Simulation summary

compound, symmetry, method, result, experiment
MnCo3, Fm-3m, r2SCAN, saturation magnetisation μ_0M_s 2.30 T; P(E_F) -55 %, "Co0.75Mn0.25 (alloy, Fm-3m): saturation moment per atom 0.5 μB (magnetisation)"
triclinic FeO24P6W3, No. 1, r2SCAN+U, saturation magnetisation μ_0M_s 0.050 T, -
rhombohedral CaLa2NbO6, No. 148, r2SCAN, saturation magnetisation μ_0M_s 0.082 T, -
PuBr2Cl2, Cmmm, r2SCAN+rVV10, saturation magnetisation μ_0M_s 0.30 T, -
cubic Co3NNb3, No. 227, r2SCAN, saturation magnetisation μ_0M_s 0.62 T; P(E_F) 9 %, -
Sc2Fe5ZnB2, P4/mbm, r2SCAN, saturation magnetisation μ_0M_s 0.80 T; P(E_F) -41 %, -
orthorhombic FeHfTi, No. 74, r2SCAN, saturation magnetisation μ_0M_s 0.056 T; P(E_F) 34 %, -
monoclinic AmO6SbYb2, No. 14, r2SCAN, saturation magnetisation μ_0M_s 0.50 T, -
monoclinic LiO7P2W, No. 4, r2SCAN+U, saturation magnetisation μ_0M_s 0.25 T, -
cubic O7Si2V2, No. 227, r2SCAN+U, saturation magnetisation μ_0M_s 0.49 T, -
orthorhombic CoPt6Rh2, No. 69, r2SCAN, saturation magnetisation μ_0M_s 0.51 T; P(E_F) -6 %, -
orthorhombic CsF6MgZn, No. 74, r2SCAN, saturation magnetisation μ_0M_s 0.086 T; P(E_F) -100 %, -
monoclinic Ce2K3PaS6, No. 12, r2SCAN+rVV10, saturation magnetisation μ_0M_s 0.14 T; P(E_F) 90 %, -
orthorhombic F11NpPu2, No. 72, r2SCAN+U, saturation magnetisation μ_0M_s 0.57 T; P(E_F) 100 %, -
TlGd(PO4)2, I-4m2, r2SCAN, saturation magnetisation μ_0M_s 0.56 T, -
KZnPuSe3, Cmcm, r2SCAN+rVV10, saturation magnetisation μ_0M_s 0.35 T, -
cubic AlIrNiTa, No. 216, r2SCAN, saturation magnetisation μ_0M_s 0.19 T; P(E_F) -35 %, -
orthorhombic O7UY3, No. 63, r2SCAN+U, saturation magnetisation μ_0M_s 0.075 T, -
triclinic MgO12W4, No. 1, r2SCAN+U, saturation magnetisation μ_0M_s 0.030 T; P(E_F) 21 %, -
TiCo3, R-3m, r2SCAN, saturation magnetisation μ_0M_s 0.75 T; P(E_F) -67 %, -
CeBePuN3, P21/m, r2SCAN, saturation magnetisation μ_0M_s 0.71 T; P(E_F) 96 %, -
monoclinic La3MgSc, No. 12, r2SCAN, saturation magnetisation μ_0M_s 0.015 T; P(E_F) 9 %, -
monoclinic CoSc3Zr, No. 12, r2SCAN, saturation magnetisation μ_0M_s 0.014 T; P(E_F) 5 %, -
monoclinic CrO6SbZn2, No. 11, r2SCAN+U, saturation magnetisation μ_0M_s 0.34 T, -
monoclinic Cu3F4K2O12P4, No. 14, r2SCAN+U, saturation magnetisation μ_0M_s 0.036 T, -
Mn3Cr2Te8, P-3m1, r2SCAN+rVV10, saturation magnetisation μ_0M_s 0.59 T; P(E_F) 87 %, -
rhombohedral LuPuSe2, No. 166, r2SCAN, saturation magnetisation μ_0M_s 0.72 T; P(E_F) 63 %, -
monoclinic HfTe6Tl2U2, No. 12, r2SCAN+rVV10, saturation magnetisation μ_0M_s 0.18 T; P(E_F) 100 %, -
YbMnSi2O7, C2, r2SCAN+U, saturation magnetisation μ_0M_s 0.46 T; P(E_F) -32 %, -
α-O5SV, -, r2SCAN+U+rVV10, saturation magnetisation μ_0M_s 0.15 T, -
cubic BaO12Pu3Rb4, No. 229, r2SCAN, saturation magnetisation μ_0M_s 0.20 T, -
cubic Cl6Hg2KU, No. 225, r2SCAN+U, saturation magnetisation μ_0M_s 0.032 T, -